r²SCAN run on La₃Cu₂In₉ (Immm, no. 71) finished: C11 = 112 GPa, C12 = 55.6 GPa, C13 = 37.3 GPa, C22 = 84.8 GPa, C23 = 40.1 GPa, C33 = 104 GPa
r²SCAN run on CaPdPtAl5 (Imm2) finished: Pd–Al nearest-neighbor distance = 2.40 Å, Pt–Al nearest-neighbor distance = 2.42 Å, Ca–Pt nearest-neighbor distance = 3.20 Å
TM run on Hf2FeSi (Pmmn) (remark: doubtful: it includes the strain energy of another functional's geometry) finished: E_form = -0.60 eV/atom
r2SCAN+D3 run on Ba₃InS₄Cl (I4/mcm, no. 140) finished: atomic volume = 27.9 Å³ per atom [experimental value: volume 27.93 Å³/atom (296 K, diffraction)]
r2SCAN+D3(BJ) run on C2H3AgClN (P21/m), at 1.5 GPa finished: electron effective mass = 1.71 m_0
r2SCAN with HSE06 band edges run on CdAl₄As₄Se (R3m, no. 160), V_As, 3a site at x = 0, y = 0, z = 0.05, growth conditions giving the lowest defect formation energy (remark: further charges may be stable) finished: energy of formation for net charge +3 with the electron chemical potential at the VBM = 1.06 eV, energy of formation for net charge +2 with the electron chemical potential at the VBM = 1.68 eV, energy of formation for net charge +1 with the electron chemical potential at the VBM = 1.62 eV, energy of formation for net charge 0 with the electron chemical potential at the VBM = 2.77 eV, energy of formation for net charge -1 with the electron chemical potential at the VBM = 4.37 eV, energy of formation for net charge -2 with the electron chemical potential at the VBM = 6.71 eV
r2SCAN+D3(BJ) run on δ-gallium selenide (P6₃mc, no. 186), -2% strain applied along the [11̄00] axis finished: atomic volume = 24.3 Å³ per atom [experimental value: unstrained GaSe (P63mc): volume 24.41 Å³/atom (diffraction)]
r2SCAN+rVV10 run on Rb₂BaPa₂S₇ (I4/mmm, no. 139) finished: Pa–S nearest-neighbor distance = 2.48 Å, Rb–S nearest-neighbor distance = 3.31 Å, Ba–S nearest-neighbor distance = 3.52 Å
r²SCAN run on tantalum pentoxide (Ta₂O₅) (Pmmn, no. 59), (001) plane strained biaxially by +4.5% finished: lattice parameter a = 4.009 Å, b-axis length = 13.59 Å, c lattice constant = 3.839 Å, mass per unit volume = 7.018 g cm⁻³, average nearest-neighbor distance ⟨d_NN⟩ = 1.972 Å, shortest O–X distance (X in the first shell) = 1.921 Å [experimental value: unstrained Ta2O5 (phase not stated): density 8.2 g/cm³ (printed as specific gravity)]
r2SCAN shifted to the HSE06 gap run on Na3(H2SO4)(HSO4)3 (P1) finished: 589 nm refractive index for polarization 43° off the c-axis = 1.51, RI at 589 nm (vibration direction 36° from b) = 1.52, 589 nm refractive index for polarization 55° off the c-axis = 1.56
HSE06 + spin-orbit coupling run on BaCuSeF (P4/nmm, no. 129), hole-type charge carriers finished: maximum PF/τ at 300 K with a Seebeck coefficient of at least 100 μV/K in magnitude = 6.3 ×10¹⁰ W/(m K² s)
r2SCAN+rVV10 with HSE06 band edges run on Fm-3m ThO2(111) on Fd-3m Ge(111) finished: valence band offset (ThO₂ relative to Ge) = -2.10 eV, conduction band offset (ThO₂ relative to Ge) = 3.26 eV
r2SCAN shifted to the HSE06 gap run on CsCaPdF6 (Imma) finished: refractive index along the a axis at 589 nm = 1.63, n (E ∥ b, λ = 589 nm) = 1.91, refractive index along the c axis at 589 nm = 1.65
r2SCAN+U run on MoSbO₅ (P2₁/c, no. 14) finished: number of electrons in occupied 2p states per O atom = 4.9, occupied O 2p band centre relative to the VBM = -3.38 eV
HSE run on Ga4SiS4 (I-4) finished: atomic volume = 22.3 Å³ per atom
r²SCAN run on TiMnAl₂ (P4/mmm, no. 123), (102) surface plane, outermost layer TiMnAl₂, subsurface TiMnAl₂ finished: surface energy γ = 1.61 J/m2